Simulation summary

DFT (r2SCAN) predicts that CaAu3Sn2 in C2/m has a plasma energy ħω_p of 4.41 eV, a Fermi velocity v_F (rms) of 7.34 ×10⁵ m/s, a product of resistivity and mean free path of 19.7 ×10⁻¹⁶ Ω m², a lowest plasma frequency ω_p of 3.60 eV, a maximum plasma energy ħω_p of 4.88 eV and a ρλ product along the best axis of 16.5 ×10⁻¹⁶ Ω m². DFT (r2SCAN) predicts that MgZrRhGa in #216 has a formation energy per atom of -0.6 eV atom⁻¹. DFT (r2SCAN) gives YCoGa₂ in #62 a 4d-projected electron count per Y site in the occupied bands of 2.1, an occupied Y 4d band center relative to the Fermi level of -2.52 eV, a 3d-projected electron count per Co site in the occupied bands of 7.9, an occupied Co 3d band center relative to the Fermi level of -1.80 eV, a 4s-projected electron count per Ga site in the occupied bands of 1.1 and an occupied Ga 4s band center relative to the Fermi level of -6.86 eV. r²SCAN with HSE06 band edges predicts that the V_{Er} defect in KErO₂ in #166 has an emission FWHM at 300 K for electron capture in charge state -2 of 0.62 eV. DFT-PBEsol gives Cu₈Ga in #139 (+2% uniaxial strain along [001]) a cell volume per atom of 12 Å³ per atom. r²SCAN0 gives Pb₂CoTeO₆ in #12 a computed largest energy gap near the Fermi level of 4.245 eV, a computed HOMO-LUMO gap of 4.245 eV and a highest spin magnetic moment among all atomic sites of 2.732 μ_B. When Pb2CoTeO6 (monoclinic ordered double perovskite, P21/c) is measured, the ordered moment is 2.43 μB (for Co, 5 K, neutron powder diffraction). perturbation theory (r²SCAN) gives ScVO₂(SO₃)₂ in #14 an electronic relative permittivity ε_el provided to AMSET of 3.4. r²SCAN+rVV10 with HSE06 band edges gives As on Ge's site in orthorhombic GeS in Pnma an E_ZPL (hole capture, initial charge -1) of 0.94 eV, a relaxation energy for hole capture in charge state -1 of 0.67 eV, a ⟨ħω⟩ (h⁺ capture, initial q = -1) of 13 meV, a Huang–Rhys factor S (lower bound, hole capture, q = -1) of 52.4 and a classical activation energy for non-radiative capture of a hole by the defect with charge -1 of 0.03 eV. DFT-PBEsol gives TiFe₂Al in #123 a formation energy per atom of -0.5 eV atom⁻¹. DFT (r2SCAN) gives Ni₃PdGa₃Al in #146 a CIELAB lightness L* of 78, an a* (CIELAB colour) of -3, a CIELAB b* of 3 and a chroma (C*_ab) of 4. DFT (r2SCAN) predicts that oldhamite (CaS) (remark: without LO-TO splitting) has a highest Γ-point phonon frequency of 229 1/cm. Experimentally, it has a highest zone-centre phonon of 229 cm⁻¹ (single crystal, infrared reflection). DFT (r2SCAN) predicts that Co₃Ni₂ in #166 has a CIELAB lightness L* of 84, an a* (CIELAB colour) of 3, a CIELAB b* of 1 and a chroma (C*_ab) of 4. DFT (r2SCAN) predicts that YAg3Ti4O12 in Im-3 has a 2p-projected electron count per O site in the occupied bands of 4.9 and an occupied O 2p band center relative to the Fermi level of -3.85 eV. r²SCAN+rVV10 gives C₁₄H₉F₃N₄O in #2 a formation energy per atom of -0.2 eV atom⁻¹. r²SCAN+rVV10 predicts that CdSe₆Br₂ in #12 has a m_h* (DOS) of 4.6 m₀, an effective valence band density of states (300 K) of 2.4e+20 cm^-3 and an energy separation between the two highest valence bands of 0.33 eV. hybrid DFT (HSE06) gives LiBrF₄ in #82 a computed direct gap E_g^dir of 5.30 eV and a bandgap calculated with spin–orbit coupling (SOC) of 5.17 eV. hybrid DFT (HSE06) gives CaPt₂ZnSi in #129 a computed E_gap of 0.0 eV. DFT (r2SCAN) predicts that Ca₄PdAl₃ in #25 has a partial DOS of Ca 3d states at E_F per eV and Ca atom of 0.35, a partial DOS of Pd 4d states at E_F per eV and Pd atom of 0.14 and a partial DOS of Al 3p states at E_F per eV and Al atom of 0.64. r²SCAN+U predicts that CrPaOsO₆ in #163 has a Cr local moment of 2.38 μ_B, an Os local moment of -0.96 μ_B and an O local moment of -0.06 μ_B. r²SCAN+rVV10 gives Pb3U2Se8 in C2/m a hull distance of 111 meV atom⁻¹, a cohesive energy E_c of 4.22 eV atom⁻¹, a crystal density of 7.11 g/cc and a heat of formation with spin-orbit effects included of -0.884 eV atom⁻¹. r²SCAN with HSE06 band edges gives the F_{O} defect in MgPdPt₂O₆ in #65 (site 4j at 0 0.15 0.5, in equilibrium with the phases into which the crystal would decompose) (remark: further charges may be stable) a ΔE_f(q = +1) with the Fermi energy at the VBM of 0.86 eV and a ΔE_f(q = 0) with the Fermi energy at the VBM of 2.23 eV. r²SCAN+rVV10 predicts that I41md TaP(001) on P42/mmc PtS(101) has a shortest film–substrate distance of 2.38 Å. DFT (r2SCAN) gives Li3NbO4 in I4/mmm a frequency of the lowest Γ-point optical mode (negative values denote imaginary frequencies) of -149.5 1/cm, an average high-frequency dielectric constant of 4.510 and a n_avg (long-wavelength limit, mean over directions) of 2.124. DFT (r2SCAN) predicts that a (010) slab of LaTaO₄ in #15 (outermost layer 2 O, subsurface La) has an azimuthally averaged tensile surface stress of 1.1 N/m.